formula; symmetry; system; experiment; method; result
LiBaSb; P63/mmc; element: Ba; -; r2SCAN+rVV10, harmonic; "band-edge frequency ratio f_upper/f_lower of the first phononic bandgap calculated with r2SCAN (1 if no gap exists) 1.7; r2SCAN ZPE 28.4 meV atom⁻¹; r²SCAN-calculated S_vib at 298 K 118.2 J/(mol K); barium phonon band centre ω_av (r2SCAN) 76 1/cm; Ba-sublattice mean force constant at the r2SCAN level 54 N/m; square root of the one-axis MSD of barium atoms at 0 K calculated with the r²SCAN functional 0.0423 Å"
KInTe2; I4/mcm, #140; -; -; PET-OMAD, quasi-harmonic to first order, at constant pressure (on a structure that the potential relaxed and DFT didn't); constant-pressure heat capacity at 300 K from a machine-learning potential 99.2 J/(mol K)
ordered SrTe0.25S0.75; Pm-3m, #221; -; -; PET-OMAD-S (machine-learned potential); "isotropically averaged linear thermal expansion coefficient (TEC) at 300 K 17.03 10⁻⁶/K; heat-capacity-weighted average of the mode Grüneisen parameters at 300 K 1.734; C_p at 300 K 49.28 J/(mol K); standard entropy at 298.15 K 77.26 J/(mol K)"
BaAlGeH; P3m1, #156; temperature: 300; -; self-consistent phonons (a learned potential corrected by r2SCAN, on DFT's structure as the potential relaxed it when warm); "F_vib(300 K, SCPH, r2SCAN-corrected MLIP) 26.1 meV atom⁻¹; vibrational entropy at 300 K from SCPH with an r2SCAN-corrected machine-learning potential 108.4 J/(mol K); onset temperature of phonon stability (SCPH, ML potential corrected to r²SCAN) 0.0 K"
RuNi; R-3m; -; -; DFT-PBEsol; "lowest ω_opt(Γ) (< 0 if imaginary) 140.9 1/cm; isotropically averaged linear thermal expansion coefficient (TEC) at 300 K 8.832 10⁻⁶/K; linear thermal expansion coefficient perpendicular to the c axis at 300 K 9.049 10⁻⁶/K; linear thermal expansion coefficient parallel to the c axis at 300 K 8.399 10⁻⁶/K; heat-capacity-weighted average of the mode Grüneisen parameters at 300 K 2.253; C_p at 300 K 49.38 J/(mol K)"
Nb; Im-3m, #229; -; linear thermal expansion coefficient = 7.07 10⁻⁶/K (bcc), Grüneisen parameter = 1.59 (298 K, ultrasonic bulk modulus with handbook expansion and heat capacity), heat capacity = 24.6 J/(mol K) (298.15 K, evaluated compilation), standard entropy = 36.4 J/(mol K) (bcc, 298.15 K); DFT-PBEsol; "isotropically averaged linear thermal expansion coefficient (TEC) at 300 K 6.887 10⁻⁶/K; heat-capacity-weighted average of the mode Grüneisen parameters at 300 K 1.612; C_p at 300 K 25.07 J/(mol K); standard entropy at 298.15 K 36.41 J/(mol K)"
AlNi; R-3m, #166; -; "AlNi (Pm-3m): linear thermal expansion coefficient = 13.5 10⁻⁶/K (polycrystal, 293 to 473 K, push-rod dilatometry); AlNi (B2 (CsCl type), Pm-3m): linear thermal expansion coefficient = 15.1 10⁻⁶/K; AlNi (Pm-3m): linear thermal expansion coefficient = 14.5 10⁻⁶/K (mean up to 600 C), heat capacity = 10.984 cal/(mol K) (298 K)"; DFT-PBEsol; "lowest ω_opt(Γ) (< 0 if imaginary) 199.5 1/cm; isotropically averaged linear thermal expansion coefficient (TEC) at 300 K 12.45 10⁻⁶/K; linear thermal expansion coefficient perpendicular to the c axis at 300 K 14.54 10⁻⁶/K; linear thermal expansion coefficient parallel to the c axis at 300 K 8.259 10⁻⁶/K; heat-capacity-weighted average of the mode Grüneisen parameters at 300 K 1.872; C_p at 300 K 46.08 J/(mol K)"
Si2P2O; Cmc2_1, #36; -; -; DFT-PBEsol; "lowest ω_opt(Γ) (< 0 if imaginary) 95.23 1/cm; mean high-frequency relative permittivity 7.976; isotropically averaged linear thermal expansion coefficient (TEC) at 300 K 4.052 10⁻⁶/K; heat-capacity-weighted average of the mode Grüneisen parameters at 300 K 0.196; C_p at 300 K 94.95 J/(mol K); standard entropy at 298.15 K 96.10 J/(mol K)"
AgCuAl2; R3m, #160; -; -; PET-OMAD-S (machine-learned potential); "lowest ω_opt(Γ) (< 0 if imaginary) 40.22 1/cm; isotropically averaged linear thermal expansion coefficient (TEC) at 300 K 16.59 10⁻⁶/K; heat-capacity-weighted average of the mode Grüneisen parameters at 300 K 1.927; C_p at 300 K 95.96 J/(mol K); standard entropy at 298.15 K 132.28 J/(mol K)"
pyrite-type OsSe2; -; -; -; DFT-PBEsol; "lowest ω_opt(Γ) (< 0 if imaginary) 120.8 1/cm; isotropically averaged linear thermal expansion coefficient (TEC) at 300 K 6.202 10⁻⁶/K; heat-capacity-weighted average of the mode Grüneisen parameters at 300 K 1.548; C_p at 300 K 69.69 J/(mol K); standard entropy at 298.15 K 84.48 J/(mol K)"
AlB2-type TaB2; P6/mmm; -; linear thermal expansion coefficient = 8.2 10⁻⁶/K, heat capacity = 48.12 J/(mol K) (AlB2 type), standard entropy = 44.4 J/(mol K) (298 K); DFT-PBEsol; "isotropically averaged linear thermal expansion coefficient (TEC) at 300 K 6.093 10⁻⁶/K; heat-capacity-weighted average of the mode Grüneisen parameters at 300 K 1.912; C_p at 300 K 50.34 J/(mol K); standard entropy at 298.15 K 47.61 J/(mol K)"
ScCuSn; P6_3mc, #186; -; -; PBEsol, quasi-harmonic to first order, at constant pressure, with the electrons' part, if any; molar heat capacity C_p at 300 K using the PBEsol functional 72.3 J/(mol K)
CaLu2O4; Fd-3m; temperature: 300; -; self-consistent phonons (a learned potential corrected by PBEsol, on DFT's structure as the potential relaxed it when warm); "vibrational entropy at 300 K (SCPH, PBEsol-corrected ML potential) 154.0 J/(mol K); T_min for dynamical stability (SCPH, PBEsol-corrected MLIP) 0.0 K"
CaAlSiH; P3m1, #156; -; -; PET-OMAD-S (machine-learned potential); standard entropy at 298.15 K 84.20 J/(mol K)
NaDyPb2; P4/mmm; -; -; PBEsol, quasi-harmonic to first order, at constant pressure, with the electrons' part, if any; molar heat capacity C_p at 300 K using the PBEsol functional 103.6 J/(mol K)
K2Se3; P2_12_12, #18; -; -; a learned potential, harmonic, at constant volume, on a structure that the potential relaxed and DFT didn't; harmonic heat capacity at 298 K by a learned potential 120.5 J/(mol K)
Ba2PbZrO6; P4/mbm, #127; -; -; a learned potential, harmonic, at constant volume, on a structure that the potential relaxed and DFT didn't; harmonic heat capacity at 298 K by a learned potential 209 J/(mol K)
LaGa2; P6/mmm, #191; -; Sommerfeld coefficient = 5.1 mJ/(mol K²) (specific heat); r2SCAN with the coupling to phonons; electronic specific heat coefficient γ calculated with r2SCAN 5.43 mJ/(mol K²)
Y4Se3S3; R32; -; -; PBEsol, quasi-harmonic to first order, at constant pressure; molar heat capacity C_p at 300 K using the PBEsol functional 237 J/(mol K)
HoPd2Pb; Fm-3m; -; -; PBEsol, quasi-harmonic to first order, at constant pressure, with the electrons' part, if any; molar heat capacity C_p at 300 K using the PBEsol functional 104.8 J/(mol K)
Li3Sn; Fm-3m; -; -; r2SCAN, harmonic; "band-edge frequency ratio f_upper/f_lower of the first phononic bandgap calculated with r2SCAN (1 if no gap exists) 1.86; r2SCAN ZPE 44.5 meV atom⁻¹; r²SCAN-calculated S_vib at 298 K 109.2 J/(mol K)"
ordered Cd0.75Hg0.25Te; P-43m, #215; -; -; DFT-PBEsol; "isotropically averaged linear thermal expansion coefficient (TEC) at 300 K 5.463 10⁻⁶/K; heat-capacity-weighted average of the mode Grüneisen parameters at 300 K 0.580; C_p at 300 K 48.90 J/(mol K); standard entropy at 298.15 K 97.70 J/(mol K)"
KCdBi; P4/nmm, #129; -; -; DFT-PBEsol; standard entropy at 298.15 K 150.75 J/(mol K)
AlB2-type ZrB2; P6/mmm; at 10 GPa; "ZrB2 (AlB2 type (C32), P6/mmm) at ambient pressure: linear thermal expansion coefficient = 5.9 10⁻⁶/K (ceramic); ZrB2 (AlB2 type, P6/mmm) at ambient pressure: heat capacity = 48.37 J/(mol K) (298 K); ZrB2 (P6/mmm) at ambient pressure: linear thermal expansion coefficient = 6.6 10⁻⁶/K (polycrystal, in the basal plane, 298 to 1023 K, high-temperature X-ray diffraction); ZrB2 (hexagonal, P6/mmm) at ambient pressure: linear thermal expansion coefficient = 5.9 10⁻⁶/K (along c, 298 to 1273 K)"; DFT (LDA); "lowest ω_opt(Γ) (< 0 if imaginary) 490.4 1/cm; isotropically averaged linear thermal expansion coefficient (TEC) at 300 K 3.772 10⁻⁶/K; linear thermal expansion coefficient perpendicular to the c axis at 300 K 3.193 10⁻⁶/K; linear thermal expansion coefficient parallel to the c axis at 300 K 4.931 10⁻⁶/K; heat-capacity-weighted average of the mode Grüneisen parameters at 300 K 1.276; C_p at 300 K 45.96 J/(mol K)"